Electron affinity
- Bi: 0.94 eV
- At: 2.42 eV
- Rn: no stable anion
- Th: 0.61 eV
- U: 0.31 eV